First-principles data

* Ag3AuSe2 in I4132, interstitial H, in the growth that favours it most: r²SCAN with HSE06 band edges formation energy with Fermi level at valence band top (charge +1) 1.03 eV, formation energy with Fermi level at valence band top (charge 0) 1.91 eV, formation energy with Fermi level at valence band top (charge -1) 2.98 eV
* CaCuSb in P63/mmc, (10-12) surface, ending in CuSb over 2 Ca: r²SCAN outer atoms move out from slab middle (Cu) -0.98 Å, outer atoms move out from slab middle (Sb) 0.06 Å
* CuPd$_2$Te$_6$ in P$\bar{3}$1m, #162: r²SCAN+rVV10 interband ε2 (0.5 eV) 139, interband ε2 (0.75 eV) 67, interband ε2 (1 eV) 56, interband ε2 (1.25 eV) 44, interband ε2 (1.5 eV) 36, interband ε2 (2 eV) 18
* LaCdAsO in P4/nmm: G₀W₀@HSE06 with spin-orbit coupling inversion energy by G0W0 (negative if inverted) 2.07 eV, margin of the class by G0W0 2.07 eV
* LaGa6 in P4/nbm: r²SCAN electrons per atom (filled shells, La 5d) 2.3, band centre from the Fermi level (filled shells, La 5d) -2.55 eV, electrons per atom (filled shells, La 4f) 0.2, band centre from the Fermi level (filled shells, La 4f) -1.95 eV, electrons per atom (filled shells, Ga 4s) 1.0, band centre from the Fermi level (filled shells, Ga 4s) -6.76 eV
* double perovskite LiNd$_2$O$_6$Os: r²SCAN (remark: 4f moments left out) largest atomic moment 1.34 μB, magnetisation 0.00 T, lead of parallel spins over the best other order -20 meV per magnetic atom
* AlLa$_2$O$_6$Sc in P2$_1$/c, #14, vacancy on the lanthanum sublattice: r²SCAN with HSE06 band edges (remark: further charges may be stable) zero phonon line (electron capture at charge -2) 4.57 eV, relaxation energy (electron capture at charge -2) 1.24 eV, mean phonon energy (electron capture at charge -2) 57 meV, lower bound on the Huang Rhys factor (electron capture at charge -2) 21.7, classical barrier to nonradiative capture (electron capture at charge -2) 2.24 eV, emission peak if radiative (electron capture at charge -2) 3.33 eV
* Cd$_2$SSe in P3m1, #156, selenium interstitial: r²SCAN+rVV10 with HSE06 band edges transition level above valence band (+2/+1) 0.13 eV, transition level below conduction band (+2/+1) 1.60 eV, transition level above valence band (+1/0) 0.47 eV, transition level below conduction band (+1/0) 1.27 eV
* baddeleyite-type ZrO$_2$($\bar{1}$11)/Cr(110) interface: r²SCAN+rVV10 (remark: this method failed a lab check: a work of adhesion's change between two substrates) work of separation 2.08 J/m², work of adhesion (at most twice the metal's surface energy) 2.08 J/m², contact angle 110 degrees
* PoZn in P6$_3$mc, #186, (0001)-plane biaxial strain: +2%: r²SCAN volume 33 Å³ per atom [measured: unstrained PoZn (F-43m): volume = 31.39 Å³/atom (diffraction)]
* cubic Sc2O3 in Ia-3: PBE0 lattice constant a 9.823 Å [measured: a = 9.86 Å]
* BaCuOS in Pmmm, #47, -1.5% uniaxial strain parallel to [001]: r²SCAN+D3(BJ)-ATM volume 20 Å³ per atom
* Hf$_3$P$_4$Pd$_4$ in Pm, #6: r²SCAN nearest neighbours (Pd–P) 2.38 Å, nearest neighbours (Hf–P) 2.55 Å
* Al$_2$As$_3$In$_2$Sb in P$\bar{4}$m2, #115, +1.5% uniaxial strain parallel to [001]: LDA lowest optical phonon at the zone centre (negative if imaginary) 36.30 cm⁻¹
* WC(10$\bar{1}$1) covered by CuAl$_2$(101): r²SCAN+rVV10 work of separation 3.47 J/m², shortest distance across 2.06 Å, contact potential 0.46 eV
* InNpO$_4$ in Cmmm, #65: r²SCAN electron mass (along a) 2.5 m_e, electron mass (along b) 2.9 m_e, electron mass (along c) 7.6 m_e
* GeO$_4$Ti in P2$_1$/c, #14, vacancy on the titanium sublattice, under the most favorable growth conditions for the defect: r²SCAN with HSE06 band edges formation energy with Fermi level at valence band top (charge +1) 5.88 eV, formation energy with Fermi level at valence band top (charge -3) 10.03 eV, formation energy with Fermi level at valence band top (charge -4) 11.14 eV
* AgCNS in C2/c, #15: r²SCAN hole mass (harmonic mean over directions) 1.358 m_e
* Ba$_2$NaO$_6$Re in Fm$\bar{3}$m, #225: r²SCAN energy of formation -2.6 eV per atom
* Cu$_2$F$_{11}$Sr in I4/mcm, #140: r²SCAN+SOC orbital moments (spins along c, Cu) 0.032 μB, orbital moments (spins along a, Cu) 0.018 μB
* Ba3Fe3TaSi2O14 in P321: r²SCAN+U electrons per atom (filled shells, Ba 5p) 5.9, band centre from the valence band top (filled shells, Ba 5p) -10.21 eV, electrons per atom (filled shells, Fe 3d) 5.7, band centre from the valence band top (filled shells, Fe 3d) -5.16 eV, electrons per atom (filled shells, Ta 5d) 2.3, band centre from the valence band top (filled shells, Ta 5d) -3.44 eV
* double perovskite Ca$_2$FeO$_6$Ta: r²SCAN+U Curie Weiss temperature -91 K
* BrNRa$_2$ in R$\bar{3}$m, #166: r²SCAN+rVV10 energy above hull 0.0 meV/atom, cohesive energy 3.71 eV/atom, density 7.19 g/cm³, formation energy with spin-orbit coupling -1.306 eV/atom
* BCrMgO$_4$ in Pnma, #62: r²SCAN+U quadrupole coupling size (Cr) 12.1 MHz, highest NQR line (Cr) 6.70 MHz, field gradient Vzz (B) 0.63 ×10²¹ V/m², field gradient's asymmetry (B) 0.03, quadrupole coupling size (B) 0.621 MHz, highest NQR line (B) 0.310 MHz
* cubic ZrO$_2$(111) covered by LaTe(100): r²SCAN+rVV10 shortest distance across 2.31 Å, interface dipole -0.30 eV
* SrS3 in P-421m, holes: r²SCAN+SOC highest power factor over relaxation time (300 K) 23 ×10¹⁰ W/(m K² s), highest power factor over relaxation time (600 K) 52 ×10¹⁰ W/(m K² s), highest power factor over relaxation time (900 K) 64 ×10¹⁰ W/(m K² s)
* Cu$_2$HgSe$_2$SiTe$_2$ in Fmm2, #42: r²SCAN+rVV10 elastic constant (C11) 92.7 GPa, elastic constant (C12) 31.6 GPa, elastic constant (C13) 53.3 GPa, elastic constant (C22) 109 GPa, elastic constant (C23) 50.8 GPa, elastic constant (C33) 77.1 GPa
* Zn3WN4 in Pmn21, Al on Zn's site, site 4b at 0.25 0.33 0.5: r²SCAN with HSE06 band edges (remark: further charges may be stable) emission width at 300 K (hole capture at charge 0) 0.47 eV
* Al$_2$MnO$_{24}$P$_6$Sb$_2$ in P2$_1$/c, #14: r²SCAN+U electron density of states mass 0.70 m_e, effective density of conduction states at 300 K 1.5e+19 per cm³, distance to the next conduction band of its spin 0.10 eV, distance to the conduction bottom of the other spin 0.01 eV, hole mass 2.9 m_e, hole density of states mass 2.1 m_e
* GaSnZr$_2$ in P2$_1$/m, #11: r²SCAN states at the Fermi level 0.42 per eV per atom
* AgS$_3$SnY in P2$_1$/m, #11: HSE computed least direct gap 1.90 eV, computed band gap with spin-orbit coupling 1.86 eV, computed least direct gap with spin-orbit coupling 1.88 eV
* Ba$_2$GdO$_6$Ta in Fm$\bar{3}$m, #225: r²SCAN mean Bader basin volume (Ba) 23.4 Å³, mean Bader basin volume (Gd) 13.7 Å³, mean Bader basin volume (Ta) 8.8 Å³, mean Bader basin volume (O) 14.2 Å³